DFT results

formula & symmetry & case & expt. & functional & remark & result \\
\hline
tetragonal Nb$_{2}$CuIn & P4/mmm, #123 & - & - & r²SCAN & - & In 5p orbital occupancy per atom 2.4; occupied In 5p band center relative to the Fermi level -2.83 eV \\
monoclinic Ba$_{2}$CuMgCr$_{2}$F$_{14}$ & C2/c, #15 & - & - & r²SCAN+U & - & main component V$_{zz}$ of the EFG tensor at Ba -4.81 ×10²¹ V/m²; EFG asymmetry parameter η at the Ba site 0.60; Ba quadrupolar coupling constant C$_{Q}$ (absolute value) 27.5 MHz; highest pure quadrupole resonance frequency of barium 14.5 MHz; main component V$_{zz}$ of the EFG tensor at Cu -22.7 ×10²¹ V/m²; EFG asymmetry parameter η at the Cu site 0.45 \\
rhombohedral NaCeIn$_{2}$Br$_{6}$ & R3, #146 & - & - & r²SCAN+U & - & magnetization M 0.10 μB/atom \\
orthorhombic Sn$_{3}$Pb$_{2}$S$_{2}$Se$_{3}$ & Imm2, #44 & - & - & rev-vdW-DF2 & doubtful: it includes the strain energy of another functional's geometry & enthalpy of formation -0.54 eV/atom \\
Mg4GeSi & P4/mmm & holes & - & r²SCAN with spin–orbit coupling & The undoped crystal's own electrons and holes change the coefficient by 10 μV/K or more up to 10¹⁹ per cm³ at 600 K and up to 10²⁰ at 900 K, and the second set's often at heavier doping and lower temperature too. Those values hang on the gap, and on giving electrons and holes the same relaxation time. r2SCAN usually makes a gap too narrow. HSE06 gives these bands a gap of 0.39 eV & (S²σ/τ)_max at T = 300 K 19 ×10¹⁰ W/(m K² s); (S²σ/τ)_max at T = 600 K 52 ×10¹⁰ W/(m K² s); (S²σ/τ)_max at T = 900 K 92 ×10¹⁰ W/(m K² s) \\
lead titanate/potassium niobate (substrate: PbTiO$_{3}$(001)) & - & - & - & a dielectric-dependent hybrid with spin–orbit coupling & this method failed a lab check: barrier for electrons & conduction band offset ΔE$_{c}$ (positive if lower in PbTiO$_{3}$) -0.535 eV \\
tetragonal Ba$_{2}$AuIn$_{12}$ & P4/nbm, #125 & - & - & r²SCAN & - & volume 28.4 Å3/atom \\
La2Pr2O4Se3 & Amm2 & - & - & r²SCAN shifted to the HSE06 gap & - & refractive index extrapolated to infinite wavelength 2.60; high-frequency dielectric constant 6.77; n(589 nm) 3.11; birefringence in the long-wavelength limit 0.949; birefringence at 589 nm 1.941; direct absorption edge (α = 1 μm⁻¹) 2.36 eV \\
cubic CrPb$_{4}$ & Im$\bar{3}$m, #229 & - & - & HISS & not the ground state & volume 30.2 Å3/atom \\
rhombohedral Y$_{8}$C$_{3}$OS$_{3}$ & R$\bar{3}$m, #166 & - & - & r²SCAN & - & ρλ product along the least favorable axis 35.3 ×10⁻¹⁶ Ω m² \\
tetragonal La$_{2}$Lu$_{10}$Mg$_{9}$Ga$_{4}$Ge$_{5}$Ta$_{2}$O$_{48}$ & I$\bar{4}$, #82 & - & - & HSEsol & - & enthalpy of formation -2.93 eV/atom \\
cubic Nb$_{3}$Ga$_{2}$N & P4$_{1}$32, #213 & - & - & r²SCAN & - & volume 14.3 Å3/atom \\
tetragonal RaCdSbF & P4/nmm, #129 & neutral fluorine vacancy defect, 32-atom supercell, referenced to the pure elements & - & r²SCAN+D3(BJ)-ATM & - & energy of formation 6.22 eV \\
Cd4As2Br3 & Pa-3 & - & a = 12.625 Å (150 K, diffraction) & B3LYP & - & a 13.121 Å \\
tetragonal CaMg$_{30}$NiO$_{32}$ & P4/mmm, #123 & - & - & r²SCAN+U & - & stiffness coefficient c$_{11}$ 308 GPa; stiffness coefficient c$_{12}$ 93.7 GPa; stiffness coefficient c$_{13}$ 94.7 GPa; stiffness coefficient c$_{33}$ 308 GPa; stiffness coefficient c$_{44}$ 149 GPa; stiffness coefficient c$_{66}$ 148 GPa \\
rhombohedral Ag$_{3}$Bi$_{3}$SnSe$_{8}$ & R$\bar{3}$m, #166 & - & - & r²SCAN with spin–orbit coupling & The undoped crystal's own electrons and holes change the coefficient by 10 μV/K or more up to 10¹⁹ per cm³ at 300 K, up to 10²⁰ at 600 K and up to 10²⁰ at 900 K, and the second set's often at heavier doping and lower temperature too. Those values hang on the gap, and on giving electrons and holes the same relaxation time. r2SCAN usually makes a gap too narrow. HSE06 gives these bands a gap of 0.45 eV & thermopower S (undoped, a direction, 300 K) 108 μV/K; thermopower S (undoped, a direction, 600 K) 82 μV/K; thermopower S (undoped, a direction, 900 K) 80 μV/K; undoped c-axis Seebeck coefficient at 300 K 183 μV/K; undoped c-axis Seebeck coefficient at 600 K 154 μV/K; undoped c-axis Seebeck coefficient at 900 K 145 μV/K \\